First-principles data

ε-GaSe(0001)/K₃As(0001) by r2SCAN+rVV10 => work of separation 0.30 J/m^2, shortest distance across the interface 3.36 Å, interfacial dipole 1.84 eV
B1 VC by r²SCAN => B0 323 GPa
Ia-3 Mg3P2(110) on F-43m AlAs(110) by r2SCAN+rVV10 with HSE06 band edges => valence band step from the substrate to the film -0.86 eV, conduction band step from the substrate to the film -0.61 eV
YAg(110)/cubic La₂O₃(110) by r2SCAN+rVV10 => shortest distance across the interface 2.14 Å, interfacial dipole 2.70 eV
Ca₃Al₂As₄ in C2/c, Al_Ca defect, 4e (0, 0.1, 0.25), under optimal growth conditions for forming this defect by r2SCAN with HSE06 band edges => energy of formation for net charge +1 with the electron chemical potential at the VBM 0.86 eV, energy of formation for net charge 0 with the electron chemical potential at the VBM 1.75 eV, energy of formation for net charge -1 with the electron chemical potential at the VBM 2.96 eV
Pb₄Se₃Te in R3m by GGA-PBEsol => volume per atom 38.0 Å3/atom
ZrO₂ in Pca2₁, Mgᵢ defect by HSE (remark: further charges may be stable) => full width at half maximum of the emission band at 300 K for hole capture at charge +1 0.70 eV
TiPdPtCu in I-4m2 by r²SCAN => imaginary dielectric function ε2 (interband only) at 0.5 eV 3.5, imaginary dielectric function ε2 (interband only) at 0.75 eV 9.2, imaginary dielectric function ε2 (interband only) at 1 eV 20, imaginary dielectric function ε2 (interband only) at 1.25 eV 33, imaginary dielectric function ε2 (interband only) at 1.5 eV 39, imaginary dielectric function ε2 (interband only) at 2 eV 29
t-CPPD (Ca₂P₂O₇·2H₂O) by r²SCAN => mean atoms-in-molecules (AIM) charge on Ca 1.67 e, mean atoms-in-molecules (AIM) charge on H 0.63 e, mean atoms-in-molecules (AIM) charge on P 3.87 e, mean atoms-in-molecules (AIM) charge on O -1.51 e
IrSbSe4 in C2/m, holes by HSE06 + spin-orbit coupling => Seebeck coefficient at 900 K and a carrier concentration of 1e+18 cm⁻³ 428 uV/K, Seebeck coefficient at 900 K and a carrier concentration of 1e+19 cm⁻³ 441 uV/K, Seebeck coefficient at 900 K and a carrier concentration of 1e+20 cm⁻³ 256 uV/K, Seebeck coefficient at 900 K and a carrier concentration of 1e+21 cm⁻³ 118 uV/K
Th₂CBr₃ in C2/m by r2SCAN+rVV10 => mean atoms-in-molecules (AIM) charge on Th 2.07 e, mean atoms-in-molecules (AIM) charge on C -2.00 e, mean atoms-in-molecules (AIM) charge on Br -0.71 e
Pd₆GaSn in P4/mmm by r²SCAN => DOS(EF) 0.71 per eV per atom
Cu₆MnWSe₈ in P-4m2 by r²SCAN (remark: metallic, and in good metals electrons carry most of the heat) => Pugh ratio (K/G) 1.78, compressional wave velocity 3.31 km/s, transverse sound velocity 1.88 km/s, Debye-averaged speed of sound 2.08 km/s, characteristic Debye temperature Θ 222 K, κL,min 0.50 W/m-K
Be₂CdZn₃Te₆ in P3m1, sheared by +1.5% between the [1-100] and [11-20] axes by GGA-PBEsol (remark: doubtful) => mean high-frequency relative permittivity 8.517, n∞ (orientational average) 2.918
α-SrSiO₃ by HSE => unit-cell parameter a 12.379 Å, c-axis length 10.896 Å, interaxial angle β 111.66 ° [observed: a = 12.305, b = 7.129, c = 10.861 Å (single crystal, single-crystal diffraction, on the paper's own axes)]
KY2CuBr8 in P-1 by HSE => calculated lowest direct bandgap 3.43 eV, calculated E_gap with SO coupling 3.41 eV
Ga3AlO6 in P-1 by r2SCAN shifted to the HSE06 gap => static refractive index n(0) 1.82, high-frequency dielectric constant ε∞ 3.30, real part of the complex refractive index at 589 nm 1.84, zero-frequency electronic birefringence Δn(0) 0.018, birefringence value (Δn) at λ = 589 nm 0.016, Abbe number Vd 50
ScPdSn in F-43m by GGA-PBEsol => calculated VBM–CBM gap 0.00 eV
Cr₃SCl₇ in P3m1 by r2SCAN+U+rVV10 => μ0M 0.44 T
MgHgI₂, thin (11-20)-oriented layer, around 8 Å in thickness, indices relative to the ordered structure's axes, outermost I exchanged for Br by rMS-RPBEl => EA 2.68 eV
V2O3 in C2/c by HSE => E_form -2.77 eV per atom [observed: V2O3 (R-3c): formation enthalpy = -1210 kJ/mol (298 K)]
FePd₄Si₂ in R-3m by GGA-PBEsol => magnetic moment per atom 0.38 μB per atom
CsYCdI6 in P312 by PET-OMAD-S+D3(BJ) (machine-learned potential) (remark: doubtful: it relaxed to a cell whose proportions differ from the given one's by over 8%) => E_form -1.45 eV per atom
VW2B2 in P4/mbm by r²SCAN => C11 642 GPa, C12 159 GPa, C13 197 GPa, C33 614 GPa, C44 250 GPa, C66 198 GPa